tetragonal In (I4/mmm), -1.2% uniaxial strain along [100] by PBE+D3 (remark: doubtful: the k-mesh, or the interpolation on it, may be too coarse) => energy relative to the unstrained structure -0.096 meV per atom, longitudinal stress in uniaxial tension (+) or compression (−) -0.223 GPa
K3BP2 (P21/c) by r2SCAN+rVV10 => ρ 1.77 g/cm3, ΔE vs. competing phases 17 meV per atom, cohesive energy 3.22 eV/atom [measured: K3BP2 (monoclinic): density = 1.802 g/cm³ (single crystal, X-ray density)]
OsTe2 (Pa-3) by PET-OMAD-S (machine-learned potential) => arithmetic mean of the Voigt and Reuss shear moduli 81.67 GPa, isotropic Young's modulus in the Voigt–Reuss–Hill (VRH) scheme 203.2 GPa, elastic tensor component C11 261.5 GPa, elastic tensor component C12 68.02 GPa, elastic tensor component C44 72.93 GPa, Poisson's ratio from the Hill-averaged bulk and shear moduli 0.244
tetragonal TiAg3 (I4/mmm) by PBEsol => cell volume per atom 16.4 Å3/atom
tetragonal LaMnSbO (P4/nmm) by r2SCAN+rVV10 => ρ 6.47 g/cm3, ΔE vs. competing phases -110 meV per atom, cohesive energy 5.38 eV/atom
BaTb2MgO5 (Pnma) by r2SCAN, Reuss's bound at 300 K => r2SCAN Reuss-averaged bulk modulus at 300 K 130 GPa
CaAgBr3 (R-3) by optB86b-vdW => net magnetization 0.00 Bohr magnetons per atom
trigonal TlSe (P-3m1) by r2SCAN => cell volume per atom 27.6 Å3/atom [measured: TlSe (I4/mcm): volume = 28.02 Å³/atom (diffraction)]